Task: estimate the r2SCAN result for In₃Li₂SbSi₂ in Imm2.
Answer: net spin moment 0.0 μB per atom

Q: What does r2SCAN give for C₄Cr₄MoN in P321?
A: The modulus of rigidity (G) is 260 GPa and the Young's modulus of elasticity is 630 GPa.

Task: estimate the r²SCAN+SOC result for CuFe₅ in Cmmm.
Answer: Cu orbital magnetic moment (spin quantization axis along a) 0.015 Bohr magnetons

Q: What does PET-OMat-S (machine-learned potential) give for Mo₂O₈TiW in Cm?
A: The K_0 is 151 GPa.

Task: estimate the r²SCAN+rVV10 with HSE06 band edges result for Pm-3m Ca3BiN(100) on I4/mmm Ca4As2O(001).
Answer: conduction-band offset (Ca₃BiN minus Ca₄As₂O) -0.354 eV

Task: estimate the r2SCAN result for AgBC₄N₄ in P4̄3m (remark: signs depend on the cell's orientation).
Answer: ionic part of the EO coefficient r41 -3.35 pm/V

Task: estimate the r²SCAN+rVV10 result for P6222 NbSi2(10-11) on P63/mmc ScTe(10-10).
Answer: interfacial work of separation 0.992 J/m², d_min (film–substrate) 2.64 Å and Φ(NbSi₂) − Φ(ScTe) 0.961 eV

Task: estimate the r²SCAN+rVV10 result for O₅Ru₂ in C222₁.
Answer: E_form -1.1 eV/atom

Task: estimate the r²SCAN, quasi-harmonic to first order result for wolframite-type ScNbO4 in P2/c.
Answer: direction-averaged linear expansion coefficient α_L(300 K) computed with the r2SCAN functional 4.1 ×10⁻⁶ K⁻¹, r²SCAN mean coefficient of linear thermal expansion (CLTE) between 300 and 1000 K 5.4 ×10⁻⁶ K⁻¹, average Grüneisen parameter at room temperature (r2SCAN) 0.82 and (∂P/∂T)_V at room temperature (r2SCAN) 2.19 MPa/K

Task: estimate the r²SCAN+rVV10 result for Br₆GaTl₅ in C2/m.
Answer: convex hull distance ΔE_hull 70 meV per atom, cohesive energy (E_coh) 2.82 eV/atom, volumetric mass density 6.24 g cm⁻³ and spin-orbit-corrected formation energy per atom -0.771 eV/atom

Task: estimate the HSE06+D3(BJ) result for Ga₂P₂Se₃Te₃ in P2/m.
Answer: DOS near E_F (about ±0.2 eV) 0.198 states/eV per atom

Task: estimate the HSE06 result for C₂K₂Pd in P3̄m1.
Answer: computed smallest direct gap 2.31 eV, volumetric mass density 2.86 g cm⁻³ and energy above the lowest-energy combination of other phases -5 meV per atom
Experiment gives C2K2Pd (P-3m1) a smallest direct gap of 2.55 eV (powder, diffuse reflectance).

Task: estimate the HSE06 result for C₉Si₂Sn in P4̄m2 (under uniaxial strain of +3.6% in the [110] direction) (remark: doubtful).
Answer: computed band gap E_g 0.5 eV

Task: estimate the r²SCAN+rVV10 result for Ga₄InSb₅ in R3m.
Answer: convex hull distance ΔE_hull 15 meV per atom, cohesive energy (E_coh) 3.07 eV/atom, volumetric mass density 5.61 g cm⁻³ and spin-orbit-corrected formation energy per atom -0.191 eV/atom

Task: estimate the optB86b-vdW result for CoMn in Pmma.
Answer: min. optical phonon freq. at Γ (imag. as negative) 151.0 cm-1

Q: What does r2SCAN give for BiLaPd₄ in F4̄3m?
A: The volumetric mass density is 11 g cm⁻³.

Task: estimate the r2SCAN result for Ca₄N₄Ti in P1̄.
Answer: average ħω_LO 64 meV

Task: estimate the PBEsol+DMFT result for VHfCN in I-4m2.
Answer: computed band gap E_g 0.0 eV

Task: estimate the r2SCAN result for the (411) surface of Ba₃O₁₂Ru₄ in Im3̄m.
Answer: E_surf 0.9 J/m²

Q: What does r2SCAN give for La₂O₇Si₂ in P1 (600 K)?
A: The phonon thermal conductivity is 1.3 W m⁻¹ K⁻¹, the lattice contribution to thermal conductivity in the isotopically pure limit is 1.3 W m⁻¹ K⁻¹, the κ_lat (grain size 100 nm) is 1.2 W m⁻¹ K⁻¹, the lattice component of thermal diffusivity is 0.48 mm²/s, the isochoric heat capacity Cv is 2.76 MJ/(m³ K) and the heat-capacity-weighted relative anharmonic linewidth (% of phonon frequency) is 4.2.

Task: estimate the r2SCAN result for Cl₆SnZn in P312 (remark: doubtful).
Answer: harmonic mean of the directional hole effective masses 1.061 m_0

Q: What does r2SCAN give for Mn₄RuTi₅ in P4/mmm?
A: The magnetization is 0.29 T and the spin polarization at the Fermi level is -70 %.

Task: estimate the r²SCAN+rVV10 with HSE06 band edges result for R-3m CdCN2(01-12) on F-43m LuNiSb(110).
Answer: valence-band offset (CdCN₂ minus LuNiSb) -1.92 eV and conduction-band offset (CdCN₂ minus LuNiSb) 1.34 eV

Task: estimate the r²SCAN+rVV10 shifted to the HSE06 gap result for K2HgGeSe4 in I-42m.
Answer: computed absorption onset energy minus bandgap 0.41 eV, E_onset (direct absorption, α = 10/μm) 3.00 eV, direct absorption coefficient at 589 nm 0.00 per μm and maximum theoretical PV efficiency for a 0.5-micrometer-thick absorber (direct absorption only) 8.7 %

Q: What does r²SCAN+rVV10 give for Bi₂ClIO₂ in P4mm?
A: The absolute value of eQV_zz/h at the iodine nucleus is 52.4 MHz, the highest NQR transition frequency for I is 15.7 MHz, the EFG V_zz (Cl) is -4.91 ×10²¹ V/m², the EFG asymmetry parameter η at the Cl site is 0.00, the absolute value of eQV_zz/h at the chlorine nucleus is 9.69 MHz and the highest NQR transition frequency for Cl is 4.85 MHz.

Q: What does r2SCAN give for CuScZn in Amm2?
A: The E_form is -0.3 eV/atom.

Q: What does TASK give for As₂In₄NP in P4̄m2?
A: The median ħω of optical transitions is 4.285 eV.

Q: What does PBEsol give for CNTiZr in P4mm?
A: The computed band gap E_g is 0.0 eV.

Task: estimate the r²SCAN+U result for CsF₄Mo in P2₁/c.
Answer: valence-band hole effective mass at an angle of 2° to the reciprocal axis a* 26 m_0

Task: estimate the r²SCAN with HSE06 band edges result for Ni(Sb) in CoS₃Sb in Pnma.
Answer: ZPL position for electron capture by a center of charge 0 0.84 eV, d_FC (electron capture, initial charge state 0) 0.27 eV, ⟨ħω⟩ (e⁻ capture, initial q = 0) 30 meV, classical nonradiative multiphonon (NMP) barrier for electron capture in charge state 0 0.30 eV, emission peak energy for radiative electron capture in charge state 0 0.57 eV and emission FWHM at room temperature for electron capture in charge state 0 0.29 eV

Q: What does r2SCAN give for Mg₅Rh₆Zn in Immm?
A: The real relative permittivity (n² − k²) at 633 nm is -4.6 and the imaginary part of the dielectric function at 633 nm is 9.8.

Task: estimate the r2SCAN result for BaCu2Si2O7 in Pnma (at 300 K).
Answer: κ_L along a in a single 100 nm grain 1.9 W m⁻¹ K⁻¹, grain-interior phonon thermal conductivity parallel to b at 100 nm grain size 3.0 W m⁻¹ K⁻¹ and intragranular κ_lat along the c axis (grain size 100 nm) 3.1 W m⁻¹ K⁻¹